Formula  Symmetry  System  Method  Remark  Result  measured
amorphous Y2O3  -  Si on O's site, mean over sites  HSE  this method missed its lab check; a learned potential made the glass  vertical transition level (-1 → 0) relative to the valence band maximum 2.28 eV; energy separation from the vertical -1 → 0 level up to the conduction band edge 2.96 eV; vertical transition level (-1 → -2) relative to the valence band maximum 4.70 eV; energy separation from the vertical -1 → -2 level up to the conduction band edge 0.54 eV; vertical transition level (-2 → -1) relative to the valence band maximum 3.07 eV; energy separation from the vertical -2 → -1 level up to the conduction band edge 2.13 eV  -
In6Pd3Sr2  P-62m  -  r²SCAN  -  electronic density of states at the Fermi level N(EF) 0.41 per eV per atom  -
O8ScV2Y  I-4m2  -  r²SCAN  -  shortest V–O bond length 1.70 Å; shortest Sc–O bond length 2.20 Å; shortest Y–O bond length 2.25 Å  -
CrF11Sn2  Iba2  119Sn Mössbauer spectrum  r²SCAN  -  δ(Sn) relative to CaSnO3 or SnO2 -0.36 mm/s; electric quadrupole splitting at the tin nucleus 1.23 mm/s; zz component of the Sn electric-field-gradient tensor in its principal axis system -14.5 ×10²¹ V/m²; quadrupole asymmetry parameter for tin 0.36  -
Al3Ba2Pd4  Cmce  -  r²SCAN  -  ε2 at 3 eV excluding the intraband (Drude) term 10; ε2 at 5 eV excluding the intraband (Drude) term 6.0  -
Ag2HgS2Se2Sn  Fmm2  -  GGA-PBEsol  -  cell volume per atom 25.6 Å^3/atom  -
Au8Sb  I4/mmm  -  r²SCAN  -  plasma frequency 5.65 eV; √⟨v_F²⟩ 8.58 ×10⁵ m/s; ρλ 14.0 ×10⁻¹⁶ Ω m²; lowest free-carrier plasma energy 5.41 eV; maximum plasma frequency 6.11 eV; resistivity scaling figure of merit ρλ for the best axis 11.9 ×10⁻¹⁶ Ω m²  -
HNdO5S  P2_1/c  -  r²SCAN  -  B0 89 GPa  -
As2LaPd  Cmcm  -  r²SCAN  -  cell volume per atom 21.7 Å^3/atom  -
InIrSc  P-62m  -  r²SCAN  -  spectral reflectance R(λ) at 450 nm 50 %; spectral reflectance R(λ) at 550 nm 46 %; spectral reflectance R(λ) at 633 nm 43 %; spectral reflectance R(λ) at 650 nm 41 %  -
Ga2GeNb2Si  Cmcm  (010) face  r²SCAN  -  E_vac − EF 4.21 eV  -
amorphous As9Se91  -  -  r²SCAN  a learned potential made the glass  static dielectric constant 8.407  -
Ag2Ca3Si  P4/mmm  in the Ca3Ag2Ga lattice  GGA-PBEsol  -  density of states N(E) averaged over approximately EF ± 0.2 eV 0.488 states/eV per atom; Drude ħω_p (rms average over x, y and z) 5.328 eV; unscreened plasma energy in the basal plane 5.838 eV; c-axis unscreened plasma energy 4.122 eV; ρ0λ averaged over transport directions 13.29 10⁻¹⁶ Ω m²; basal-plane ρλ 10.72 10⁻¹⁶ Ω m²  -
L21 Fe2SnTi  -  -  r²SCAN  -  highest lattice vibrational frequency 263 cm^-1; phonon band centre 191 cm^-1; Debye temperature from the mean phonon frequency 366 K; largest gap in the vibrational density of states (VDOS) 0 cm^-1; ZPVE 35.5 meV per atom; constant-volume specific heat capacity at 298 K 0.333 J g⁻¹ K⁻¹  -
BaF7MgV  P2_1/c  -  r2SCAN+U  -  calculated energy gap 1.83 eV  -
AsScY  P4/nmm  -  r²SCAN  -  B0 83 GPa  -
IrLa  Cmcm  (111) face  r2SCAN+rVV10  -  E_vac − EF 3.52 eV  -
Al7Ru5Sc6  P6_3/mcm  -  r²SCAN  -  net magnetization 0.03 Bohr magnetons per atom  -
Cu2O8Ti3  C2/m  -  HSE  -  calculated energy gap 3.61 eV  -
Cu8O7  Cm  -  r²SCAN  -  net magnetization 0.00 Bohr magnetons per atom  -
spinel MgS4Y2  Fd-3m  Li atom occupying a Mg lattice site (Li(Mg)), defect formation energy minimized over growth conditions  r2SCAN with HSE06 band edges  further charges may be stable  E_f(q = +3, EF = E_VBM) 0.49 eV; E_f(q = +2, EF = E_VBM) 1.19 eV; E_f(q = +1, EF = E_VBM) 1.81 eV; E_f(q = -1, EF = E_VBM) 1.75 eV  -
Si3Sn  Cm  -  optB86b-vdW  doubtful: it includes the strain energy of another functional's geometry  heat of formation 0.11 eV/atom  -
SrSi2  P-3m1  -  r²SCAN  -  heat of formation -0.42 eV/atom  SrSi2 (I41/amd): formation enthalpy = -120.9 kJ/mol (298 K, Knudsen effusion mass spectrometry and weight loss)
B2BaF8  C2/m  K atom occupying a Ba lattice site (K(Ba))  r2SCAN with HSE06 band edges  further charges may be stable  luminescence band width at 300 K for capture of an electron by the defect with charge 0 1.21 eV  -